Computed values

Calculations on amorphous 46.5Al2O3·45ZrO2·8.5Lu2O3 with r²SCAN+rVV10 (remark: a learned potential made the glass; this method failed its lab check; its conductivities tend to be low) yield an Allen-Feldman thermal conductivity at 300 K of 1.05 W m⁻¹ K⁻¹ and a 300 K thermal diffusivity of 0.428 mm²/s.
Calculations on the (0001) chromium arsenide surface (P63/mmc) (half a layer of As termination above Cr) with DFT-r2SCAN yield a m_loc of the uppermost Cr sites of 3.08 μB.
With DFT-r2SCAN, we obtain for K5NbC8N8 (I-4) (remark: has imaginary modes) an optical dielectric constant of 2.88, an optical refractive index of 1.70, a n_max − n_min of 0.041, a sub-bandgap reflectance of 0.067, an electronic contribution to the polarizability of 35.3 Å³ per formula unit and a highest polar longitudinal optical phonon frequency of 2140 1/cm.
With DFT-r2SCAN, we obtain for CoFeB (Fmmm) (remark: metallic, and in good metals electrons carry most of the heat) a carrier thermal conductivity LσT at 300 K calculated with PBEsol of 46 W m⁻¹ K⁻¹, a bulk-to-shear modulus ratio of 1.78, a P-wave velocity VP of 7.65 km s⁻¹, a speed of sound (transverse waves) of 4.34 km s⁻¹, an average sound speed v_avg of 4.82 km s⁻¹, a Debye temperature of 694 K and an amorphous limit of the lattice thermal conductivity of 2.1 W m⁻¹ K⁻¹.
With r²SCAN+rVV10, we obtain for LaBiS3 (P21/m) a Vzz(La) of 7.62 ×10²¹ V/m², an asymmetry parameter η of the La EFG tensor of 1, a magnitude of e²qQ/h at the La site of 37.9 MHz, a La NQR frequency ν_NQR (highest line) of 7.26 MHz, a Vzz(Bi) of -12.7 ×10²¹ V/m² and an asymmetry parameter η of the Bi EFG tensor of 0.13.
Calculations on a Nb-for-W substitution (Nb_W) in 3R-tungsten disulphide (R3m) (in the growth regime where the defect forms most readily) with r²SCAN+rVV10 with HSE06 band edges yield an E_form at the VBM (q = 0) of 0.12 eV and an E_form at the VBM (q = -1) of 0.21 eV.
With r²SCAN with HSE06 band edges, we obtain for interstitial H in Ga4SnO7 (Pmn21) (in the growth that favours it most) an E_form at the VBM (q = +1) of -1.50 eV and an E_form at the VBM (q = -1) of 4.60 eV.
Calculations on SrH2PbO2Cl2 (Cm) with HSE06+BSE yield an electron–hole binding energy of the lowest direct excitonic state of 0.674 eV, an energy of the first bright exciton of 3.972 eV and a refractive index at λ = 589 nm from the Bethe–Salpeter equation of 2.099.
Calculations on L21 Fe2TiSi with BEEF-vdW (remark: without LO-TO splitting) yield a highest-frequency Γ mode without LO–TO splitting of 338 1/cm.
Calculations on CuAg2NaCl5 (Cmc21) with r²SCAN+U+rVV10 yield a mean atoms-in-molecules (AIM) basin volume for Na of 9.0 Å^3, a mean atoms-in-molecules (AIM) basin volume for Ag of 21.0 Å^3, a mean atoms-in-molecules (AIM) basin volume for Cu of 13.4 Å^3 and a mean atoms-in-molecules (AIM) basin volume for Cl of 28.4 Å^3.
Calculations on silver gallium telluride (I-42d) with PET-OMat-S (machine-learned potential) yield a volume of 31.7 Å³/atom. When it is measured, the volume is 29.51 Å³/atom (diffraction).
With DFT-r2SCAN, we obtain for HfInSbO6 (P-31c) (600 K) a lattice contribution to the thermal conductivity of 4.6 W m⁻¹ K⁻¹, a κL (isotopically pure) of 4.6 W m⁻¹ K⁻¹, a lattice thermal conductivity at a crystallite size of 100 nm of 3.3 W m⁻¹ K⁻¹, a lattice heat diffusivity of 1.5 mm²/s, a ρc_v of 3.09 MJ/(m³ K) and a specific-heat-weighted anharmonic phonon linewidth in percent of frequency of 2.8.
With DFT-r2SCAN, we obtain for K2NaNpO4 (P2/m) a conduction-band density-of-states effective mass of 16 mₑ, an effective DOS Nc (T = 300 K) of 1.6e+21 cm^-3, a ΔE to next CB (same spin) of 0.05 eV, an absolute energy difference between the majority- and minority-spin conduction band edges of 0.45 eV, a hole effective mass mh* of 19 mₑ and an effective hole mass for density of states calculations of 15 mₑ.
With DFT-r2SCAN, we obtain for Mg3ZnS4 (P-43m) an asymmetry parameter η of the S EFG tensor of 0.00, a magnitude of e²qQ/h at the S site of 7.04 MHz and a S NQR frequency ν_NQR (highest line) of 3.52 MHz.
Calculations on Li4Pt3Si (R32) with r²SCAN+SOC (remark: The undoped crystal's own electrons and holes change the coefficient by 10 μV/K or more up to 10²¹ per cm³ at 300 K, up to 10²¹ at 600 K and up to 10²¹ at 900 K, and the second set's often at heavier doping and lower temperature too. Those values hang on the overlap, and on giving electrons and holes the same relaxation time. HSE06 gives these bands no gap) yield a Seebeck coefficient S (undoped, DOS scattering, 300 K) of 17 μV K⁻¹, a Seebeck coefficient S (undoped, DOS scattering, 600 K) of 25 μV K⁻¹ and a Seebeck coefficient S (undoped, DOS scattering, 900 K) of 25 μV K⁻¹.
With r²SCAN+U+rVV10, we obtain for FeRaBr4 (I4122) a volume of 39.2 Å³/atom.
Calculations on Pt9Ca2Ba (R-3m) with DFT-r2SCAN yield a mean atoms-in-molecules (AIM) basin volume for Ba of 21.7 Å^3, a mean atoms-in-molecules (AIM) basin volume for Ca of 12.8 Å^3 and a mean atoms-in-molecules (AIM) basin volume for Pt of 20.0 Å^3.
Calculations on amorphous 34BaO·7TiO2·59TeO2 with r²SCAN+rVV10 (remark: a learned potential made the glass; this method failed its lab check; its conductivities tend to be low) yield a κAF(600 K) of 0.439 W m⁻¹ K⁻¹.
With BEEF-vdW, we obtain for a P-for-O substitution (P_O) (site 3 of 4) in La2Be2O5 (C2/c) (1/20 substitution) a total magnetic moment per cell of 1 μB and a maximum spin magnetic moment on a single atom of 0.282 μB.
With DFT-r2SCAN, we obtain for BiBaK (P63/mmc) a rigidity modulus of 13 GPa and an elastic modulus of 32 GPa.
Calculations on Sc3SbTe2 (Immm) with r²SCAN+rVV10 yield an rms displacement u_rms of Sc along [100] at T = 298 K of 0.109 Å, an rms displacement of Sc along the b axis at 298 K of 0.109 Å, a u_rms of Sc along c at 298 K of 0.108 Å, an rms displacement u_rms of Sb along [100] at T = 298 K of 0.090 Å, an rms displacement of Sb along the b axis at 298 K of 0.090 Å and a u_rms of Sb along c at 298 K of 0.094 Å.
With r²SCAN+U, we obtain for Co2MgSrF8 (P2/m) a ΔEf of -3.13 eV per atom.
With vdW-DF2, we obtain for Cu2SnSb (P-6m2) a ΔEf of 0.15 eV per atom.
Calculations on GaCdLiF6 (P-31c) with DFT-r2SCAN yield a K0 of 80 GPa.